Simulation summary

r2SCAN meta-GGA predicts that Hf₃Zr₃FeAl₂ [P6̄2m] has a largest sphere-integrated spin magnetic moment of 1.44 μ_B.
In experiments on LiCuVO4 (Imma), the ordered moment is 0.31 μB (orthorhombically distorted inverse spinel, single crystal, for Cu, elastic neutron diffraction). r²SCAN+U predicts that LiCuVO4 [Imma] has a largest sphere-integrated spin magnetic moment of 0.71 μ_B and a relative energy of the lowest-lying non-altermagnetic spin structure (lowest altermagnet taken as zero) of -8.5 meV per magnetic atom.
r²SCAN+rVV10 predicts that Cs₂NiP₂S₆ [P2₁/c] has a largest sphere-integrated spin magnetic moment of 1.45 μ_B and a relative energy of the lowest-lying non-altermagnetic spin structure (lowest altermagnet taken as zero) of -1.1 meV per magnetic atom.
r²SCAN+U predicts that FeGa₂VO₆ [C2/c] has a largest sphere-integrated spin magnetic moment of 3.48 μ_B.